Simulation summary

tetragonal Ag1 Al1 Cd1 Te3 (I4̄2d, No. 122) / r²SCAN / volume 32.2 Å³ per atom
SnHg3ZnS5 (R3m) / HSE12s+SOC / volume 25.8 Å³ per atom
trigonal Rb₂CmBr₆ (P3̄m1, No. 164) / r2SCAN+rVV10 / volume 34.2 Å³ per atom
hexagonal In1 Mg1 Zn1 (P6₃/mmc, No. 194) / r²SCAN / volume 20.1 Å³ per atom
CaYS2 (P4/mmm) / r²SCAN / volume 21.8 Å³ per atom
monoclinic Cl1 I3 In1 Na1 Rb2 (Pm, No. 6) / PET-MAD-S 1.6 (machine-learned potential) / volume 40.7 Å³ per atom
triclinic Cl1 I4 (P1, No. 1) / r2SCAN+rVV10 / volume 40.6 Å³ per atom
beta-zirconium monosilicide (Cmcm, No. 63), +2.25% uniaxial strain along [100] / r²SCAN / volume 17.8 Å³ per atom; vs experimental value: unstrained ZrSi (Cmcm): volume = 17.49 Å³/atom (diffraction)
tetragonal Ag1 Co1 In1 La2 (P4/mmm, No. 123) / r²SCAN / volume 26.9 Å³ per atom
orthorhombic magnesium metastannate (Cmcm, No. 63) / HSE06 / volume 10.8 Å³ per atom
1T-HfTe2 (P-3m1), at 1.5 GPa / HSE06+D3(BJ) / volume 27.0 Å³ per atom
WC-type molybdenum mononitride / r²SCAN / volume 10.1 Å³ per atom; vs experimental value: MoN (P63mc): volume = 10.01 Å³/atom (diffraction)
hexagonal S2 Se4 V3 (P6̄m2, No. 187) / r2SCAN+rVV10 / volume 20.1 Å³ per atom
cubic ordered Ge₀.₈₇₅Si₀.₁₂₅F₄ (I4̄3m, No. 217) / optB86b-vdW / volume 16.1 Å³ per atom
orthorhombic S1 Te2 Y2 (Fddd, No. 70) / r2SCAN+rVV10 / volume 31.1 Å³ per atom
cubic Lu1 O2 Sc1 Yb6 (Fm3̄m, No. 225) / MACE-MPA-0 (machine-learned potential) / volume 25.1 Å³ per atom